When TlNiO3 [Pnma] is calculated with r²SCAN+U, the ρ is 9.62 g/cm3.

We ran r²SCAN on Ra2H3Cl [P-3m1] and found that its density of states effective mass for electrons is 1.4 m₀, its CB effective density of states at 300 K is 4.1e+19 per cm³, its energy separation to the next conduction band is 1.05 eV, its m_h is 0.61 m₀, its m_dh* is 1.4 m₀ and its 300 K effective density of valence-band states N_V is 4e+19 per cm³.

When LuCuSi [P63mc] is calculated with PET-MAD-S 1.6 (machine-learned potential) (remark: doubtful), the lowest optical-branch frequency at the BZ center (negative for an imaginary mode) is 63.98 cm⁻¹.

We ran r²SCAN+rVV10 on ordered Rb0.5Li0.5Br [Cmcm] and found that its hole effective mass along c is 0.47 m₀.

We ran mBEEF on Ba2Ca2Mg3Cd [Fmmm] (1 + 1 superlattice) and found that its density of states within about 0.4 eV of the Fermi energy is 0.823 states/eV per atom.

When HfTiCu [I4mm] is calculated with PET-OMat-S (machine-learned potential), the Hill shear modulus is 52.00 GPa, the isotropic Young's modulus in the Voigt–Reuss–Hill (VRH) scheme is 135.6 GPa, the c11 is 184.7 GPa, the c12 is 63.83 GPa, the c13 is 96.22 GPa and the c33 is 156.8 GPa.

When C13H8Br3CuN2O [Pc] is calculated with r²SCAN+rVV10, the density of states effective mass for electrons is 3.9 m₀, the CB effective density of states at 300 K is 1.9e+20 per cm³, the energy separation to the next conduction band is 0.00 eV, the m_h is 6.9 m₀, the m_dh* is 8.8 m₀ and the 300 K effective density of valence-band states N_V is 6.5e+20 per cm³.

We ran HSE06+D3(BJ) on InGaSe2I2 [Cm] and found that its electron effective mass is 0.31 m₀.

When rock-salt HfN (uniaxial strain ∥ [111]: -1.2%) is calculated with HSE, the average volume per atom is 11 Å3/atom. Measurements on unstrained HfN (Fm-3m) find a volume of 11.53 Å³/atom (diffraction).

When Rb2ZnSe2 [Ibam] is calculated with r²SCAN+rVV10, the electron effective mass along the c axis is 0.24 m₀, the electron effective mass along [100] is 0.26 m₀ and the effective mass of electrons along the crystallographic b axis is 0.27 m₀.

We ran HSE on Ba10Sb4O3 [I4/mmm] and found that its computed SOC-corrected band gap is 0.00 eV.

We ran r²SCAN+U on InCr(BF4)F2 [P1] and found that its total magnetic moment per atom is 0.4 Bohr magnetons per atom.

We ran r²SCAN on Sr2ZnRhO6 [I4/m] and found that its hole eff. mass (ab plane) is 2.4 m₀ and its hole effective mass along c is 2.8 m₀.

We ran r²SCAN+rVV10 on AgCdSb [F-43m] and found that its average volume per atom is 24 Å3/atom.

When InAsS4 [I-4] is calculated with r²SCAN+rVV10, the average on-site IFC (In) is 156 N/m, the average on-site IFC (As) is 317 N/m and the average on-site IFC (S) is 137 N/m.

When the (100) surface of Cs3H2F [I4/mmm] (6.5 Å film) is calculated with HSE, the computed band-gap energy is 2.4 eV.

When I4/mcm Fe2B(211) on Cmce BaB2Se6(001) is calculated with r²SCAN+rVV10 with HSE06 band edges (remark: this method failed a lab check: a barrier's change between two metals on one substrate), the n-type SBH is 1.11 eV and the p-type SBH is 1.48 eV.

When amorphous Hf0.35Ti0.34Sc0.31O1.85 is calculated with r²SCAN+rVV10 (remark: a learned potential made the glass), the optical dielectric constant is 4.72 and the static relative permittivity is 23.7.

We ran r²SCAN+rVV10 with HSE06 band edges on dysprosium incorporated on the germanium sublattice in high-temperature germanium(IV) selenide (Wyckoff site 4e at 0.17, 0.15, 0.28, growth conditions giving the lowest defect formation energy) and found that its E_form at the VBM (q = +1) is 1.23 eV, its E_form at the VBM (q = 0) is 2.34 eV and its E_form at the VBM (q = -1) is 3.03 eV.

We ran r²SCAN on Ba4Au2Zn [Cm] and found that its product of resistivity and electron mean free path along the least favourable axis is 49.5 ×10⁻¹⁶ Ω m² and its transport spin polarization is -13 %.

We ran r²SCAN with spin–orbit coupling on AcAlSeO6 [P312] and found that its VB spin splitting is 110 meV and its CB spin splitting is 0.00 meV.

We ran GGA-PBEsol on the (1 0 0) surface plane of Au4In2SnSb [I4/mmm] (14.0 Å slab) (remark: doubtful) and found that its density of states within about 0.2 eV of the Fermi energy is 0.473 states/eV per atom.

We ran r²SCAN on SrZr4(PO4)6 [R-3] and found that its average volume per atom is 15 Å3/atom.

When Y3PdAu2In3 [P-62m] is calculated with r²SCAN, the electric field gradient (EFG) V_zz at yttrium nuclei is -2.75 ×10²¹ V/m², the Y-site field-gradient asymmetry parameter is 0.78, the electric field gradient (EFG) V_zz at palladium nuclei is 6.29 ×10²¹ V/m², the Pd-site field-gradient asymmetry parameter is 0.00, the magnitude of C_Q(Pd) is 100 MHz and the highest Pd NQR frequency is 30.1 MHz.